2H-MoS₂ (space group No. 194), vacancy-Nb pair (Vac(Mo)–Nb(Mo)) | HSE06 (remark: shallow levels aren't counted) | q_max (most positive stable charge): 0 e
trigonal Pb₂Bi₂Se₅ (space group No. 164), mobile holes (h⁺) | HSE06+SOC | highest power factor normalised by the relaxation time at 300 K: 24 ×10¹⁰ W/(m K² s)
phenacite (Be₂SiO₄) | r²SCAN+rVV10 | incompressibility: 193 GPa [measured: bulk modulus 201 GPa (high-pressure X-ray diffraction)]
cubic ZrOS(110) grown on monoclinic ZrMo₂O₈(001) | r²SCAN+rVV10 | work of separation: 0.82 J/m² | shortest nearest-neighbor distance across the interface: 2.12 Å | interface dipole Δ: 0.49 eV
orthorhombic CaSnS₃ (space group No. 62) | r²SCAN shifted to the HSE06 gap | calculated onset energy in excess of the band gap E_g: 0.48 eV | photon energy at which the direct absorption coefficient reaches 10 μm⁻¹: 2.77 eV | α_direct at λ = 589 nm: 1.1 per μm | η_max of an ideal 0.5 μm thick solar cell (direct transitions only): 15.4 %
InNbO4 (space group P2/c), Te substituting for In, 1 in 4 | B3PW91 | calculated maximum gap around the Fermi energy: 2.556 eV | calculated HOMO-LUMO energy gap ΔE_HL: 0.000 eV | total magnetization of the cell: 1 Bohr magnetons | largest atomic spin magnetic moment: 0.279 Bohr magnetons
monoclinic V₃WMo₃ (space group No. 11) | r2SCAN | ρλ along the worst axis: 10.1 ×10⁻¹⁶ Ω m²
monoclinic Ru₂RhPt (space group No. 10) | r²SCAN+rVV10 | average volume per atom: 13.8 A^3/atom
triclinic C₁₂H₁₂N₁₀NiO₄S₂ (space group No. 2) | r²SCAN+rVV10 | size of the S NMR quadrupolar coupling C_Q: 35.9 MHz | S NQR frequency ν_NQR (highest line): 18.0 MHz
triclinic K₄ZnW₃O₁₂ (space group No. 2) | r2SCAN | energy above hull (E_hull): 7 meV atom⁻¹ | atomisation energy per atom: 5.45 eV/atom | mass per unit volume: 4.53 g/cm3 | SOC-corrected formation energy: -2.297 eV/atom
monoclinic Pb₅TeO₈ (space group No. 14) | r²SCAN shifted to the HSE06 gap | photon energy at which the direct absorption coefficient reaches 1 μm⁻¹: 3.53 eV | calculated onset energy in excess of the band gap E_g: 0.35 eV | photon energy at which the direct absorption coefficient reaches 10 μm⁻¹: 3.85 eV | α_direct at λ = 589 nm: 0.00 per μm | η_max of an ideal 0.5 μm thick solar cell (direct transitions only): 1.2 %
monoclinic Ba₂Ir₃O₈ (space group No. 12) | r2SCAN | formation energy per atom: -1.58 eV/atom
monoclinic MnTiTe₄ (space group No. 12) | r²SCAN+rVV10 | magnetization: 0.25 T | Fermi-level spin polarization: 56 %
La3SnAs (space group Pnma) | r²SCAN+rVV10 | Sn magnetic moment: -0.03 Bohr magnetons
orthorhombic CaAuGa (space group No. 62) | r²SCAN, with independent particles | k (film, λ = 193 nm): 1.68 | film refractive index at 193 nm: 1.15
monoclinic SrPdO(AsO₄) (space group No. 15) | r2SCAN | calculated electronic band gap: 0.06 eV